Calculated properties

At the GGA-PBEsol level, rhombohedral Al5W in R-3c, No. 167 shows an energy of formation of -0.15 eV per atom. At the r2SCAN+rVV10 level, the 2D heterostructure MoTe2/CdPSe3 shows a binding energy of 14.86 meV/Å², a spacing of 3.736 Å and an interface dipole of 0.017 eV. At the r²SCAN level, orthorhombic RhMg2Ba in Cmcm, No. 63 shows a resistivity times mean free path along worst axis of 24.6 ×10⁻¹⁶ Ω m². At the HSE level, a Se interstitial in wurtzite BeSe shows a transition level above valence band (+2/+1) of 0.27 eV, a transition level below conduction band (+2/+1) of 3.86 eV, a transition level above valence band (+1/0) of 0.49 eV, a transition level below conduction band (+1/0) of 3.63 eV, a transition level above valence band (0/-2) of 2.95 eV and a transition level below conduction band (0/-2) of 1.17 eV. At the r2SCAN+rVV10 level, triclinic PbCl3F4 in P-1, No. 2 shows a volume of 19.9 Å³ per atom. At the PET-MAD-S 1.6 (machine-learned potential) level, kesterite-type SnHgCu2Se4 shows a shear modulus (Hill average) of 19.40 GPa, a Young's modulus (Hill average) of 52.29 GPa, an elastic constant C11 of 71.10 GPa, an elastic constant C12 of 49.63 GPa, an elastic constant C13 of 50.17 GPa and an elastic constant C33 of 72.16 GPa. According to r²SCAN, tetragonal Ta2NbZrGe2 in P4mm, No. 99 has a volume of 17.9 Å³ per atom. At the r2SCAN+rVV10 level, rhombohedral ScP2Se6 in R3, No. 146 shows a field gradient Vzz (Sc) of -1.38 ×10²¹ V/m², a field gradient's asymmetry (Sc) of 0.00, a quadrupole coupling size (Sc) of 7.33 MHz and a highest NQR line (Sc) of 1.57 MHz. According to optB88-vdW, a sheet of NbO2 has a work function of 5.79 eV. At the r2SCAN+U level, the (100) facet of orthorhombic Mn3Sr4O10 in Cmce, No. 64 (outermost layer a half layer of O, subsurface 2 O and Sr4Mn3O4) shows an outer atoms move out from slab middle (O) of -0.28 Å. At the r²SCAN level, cubic GaPtCu2 in F-43m, No. 216 shows a colour CIELAB (L*) of 82, a colour CIELAB (a*) of -1, a colour CIELAB (b*) of 11 and a colour CIELAB (C*) of 11. At the r²SCAN level, hexagonal PdCo7 in P-6m2, No. 187 shows a plasma frequency of 6.17 eV, a rms Fermi velocity of 4.47 ×10⁵ m/s, a resistivity times mean free path of 8.44 ×10⁻¹⁶ Ω m², a lowest plasma frequency of 6.11 eV, a highest plasma frequency of 6.28 eV and a resistivity times mean free path along best axis of 6.08 ×10⁻¹⁶ Ω m². At the GGA-PBEsol level, orthorhombic Al2GaZnLa in Imm2, No. 44 shows a lowest optical phonon at the zone centre (negative if imaginary) of 65.02 cm⁻¹, an electron-phonon coupling constant λ of 0.257 and an electrons' mean free path at 300 K of 11.05 nm. At the r2SCAN+rVV10 level, orthorhombic SCl2 in P212121, No. 19 shows a mean electron mass of 2.10 electron masses. According to r2SCAN+rVV10 and r2SCAN, tetragonal AlInBaTe4 in P4/nbm, No. 125 has an electron Frohlich coupling of 0.651, an electron polaron binding of 13 meV, an electron polaron mass of 0.28 m_e, a hole Frohlich coupling of 1.32, a hole polaron binding of 27 meV and a mean longitudinal polar phonon of 20 meV. At the r2SCAN+rVV10 with HSE06 band edges level, antisite S on the Sb sublattice in triclinic RbSbS2 in P-1, No. 2 (crystallographic site 2i, (x, y, z) = (0.31, 0.42, 0.85)) shows a zero phonon line (electron capture at charge 0) of 1.62 eV, a relaxation energy (electron capture at charge 0) of 0.43 eV, a mean phonon energy (electron capture at charge 0) of 40 meV, a lower bound on the Huang Rhys factor (electron capture at charge 0) of 10.8, a classical barrier to nonradiative capture (electron capture at charge 0) of 0.82 eV and an emission peak if radiative (electron capture at charge 0) of 1.19 eV. According to r2SCAN with HSE06 band edges, antisite Hf on the Na sublattice in monoclinic Hf2Na5F13 in C2/m, No. 12 (under growth conditions most conducive to the defect, on the 2a site at (0, 0, 0)) has a formation energy with Fermi level at valence band top (charge +3) of -16.63 eV, a formation energy with Fermi level at valence band top (charge +2) of -10.84 eV, a formation energy with Fermi level at valence band top (charge +1) of -4.27 eV, a formation energy with Fermi level at valence band top (charge 0) of 2.86 eV, a formation energy with Fermi level at valence band top (charge -1) of 10.82 eV and a formation energy with Fermi level at valence band top (charge -2) of 19.80 eV. According to r²SCAN, orthorhombic AuEuGe in Imm2, No. 44 has a net moment of 2.36 μB per atom. At the r²SCAN level, monoclinic PbLi2O3 in C2/c, No. 15 (remark: without LO-TO splitting) shows a top optical phonon of 575 cm⁻¹. At the r²SCAN level, monoclinic Pt2NiGe3 in C2/m, No. 12 shows a plasma frequency of 6.00 eV, a rms Fermi velocity of 7.69 ×10⁵ m/s, a resistivity times mean free path of 10.9 ×10⁻¹⁶ Ω m², a lowest plasma frequency of 4.71 eV, a highest plasma frequency of 7.11 eV and a resistivity times mean free path along best axis of 7.72 ×10⁻¹⁶ Ω m². According to TM, In substituting for Sn in BaAg2SnSe3Te in P1 (1 in 4) (remark: doubtful: it includes the strain energy of another functional's geometry) has a substitution energy of -0.16 eV. At the r2SCAN+rVV10 level, rhombohedral TbRbS2 in R-3m, No. 166 shows a bulk over shear modulus of 1.61, a longitudinal sound speed of 4.36 km/s, a transverse sound speed of 2.54 km/s, a mean sound speed of 2.82 km/s, a Debye temperature of 279 K and a minimum lattice thermal conductivity of 0.58 W/(m K). At the MACE-MPA-0 (machine-learned potential) level, a neutral Pt vacancy in rhombohedral GaPtMg2O6 in R3, No. 146 (40-atom cell, μi = μi(pure element)) shows a defect formation energy of 5.92 eV. At the r²SCAN level, the (211) facet of cubic La2C3 in I-43d, No. 220 (outermost layer La, subsurface C, C, La and C) shows a work function of 1.71 eV. At the HSE06+SOC level, holes in NaAlH4 in I41/a shows a highest power factor over relaxation time (300 K) of 28 ×10¹⁰ W/(m K² s), a highest power factor over relaxation time (600 K) of 48 ×10¹⁰ W/(m K² s) and a highest power factor over relaxation time (900 K) of 59 ×10¹⁰ W/(m K² s). According to r2SCAN+rVV10, tetragonal CaLa2CBi in P4/mmm, No. 123 has an electrons per atom (filled shells, La 5d) of 2.1, an electrons per atom (filled shells, La 4f) of 0.2, a band centre from the Fermi level (filled shells, La 4f) of -1.65 eV, an electrons per atom (filled shells, C 2p) of 3.4, a band centre from the Fermi level (filled shells, C 2p) of -1.94 eV and an electrons per atom (filled shells, Bi 6s) of 1.7. According to r²SCAN, cubic Li in Im-3m, No. 229 has an elastic constant (C11) of 14.3 GPa, an elastic constant (C12) of 12.4 GPa and an elastic constant (C44) of 11.1 GPa. In the lab, Li (Im-3m) shows a C11 of 13.3 GPa (298 K, EBSD-coupled nanoindentation), a C12 of 11.44 GPa (bcc, single crystal, 298 K) and a C44 of 10.8 GPa (bcc, 78 K). According to r²SCAN, rhombohedral Au2RhMg4 in R-3m, No. 166 has a states at the Fermi level per eV per atom of its element (Rh 4d) of 0.42 and a states at the Fermi level per eV per atom of its element (Au 5d) of 0.036. According to r²SCAN, rhombohedral Al6PtTb2Si4 in R-3m, No. 166 has a volume of 19.5 Å³ per atom. Experimentally, it has a volume of 19.55 Å³/atom (293 K, diffraction). According to r²SCAN, rhombohedral Zn15Zr2Mg2 in R-3m, No. 166 has an electrons per atom (filled shells, Zr 4d) of 3.8, a band centre from the Fermi level (filled shells, Zr 4d) of -1.85 eV, an electrons per atom (filled shells, Zn 3d) of 10 and a band centre from the Fermi level (filled shells, Zn 3d) of -7.97 eV. At the r²SCAN level, orthorhombic HgMg3O4 in Cmmm, No. 65 shows an electronic permittivity of 4.16, an ionic permittivity of 15.7, a refractive index of 2.04, a birefringence of 0.040, a reflectance below the gap of 0.117 and an electronic polarisability of 10.5 Å³ per formula unit. At the GGA-PBEsol level, monoclinic WTa2O8 in Cm, No. 8 shows a volume of 13.8 Å³ per atom.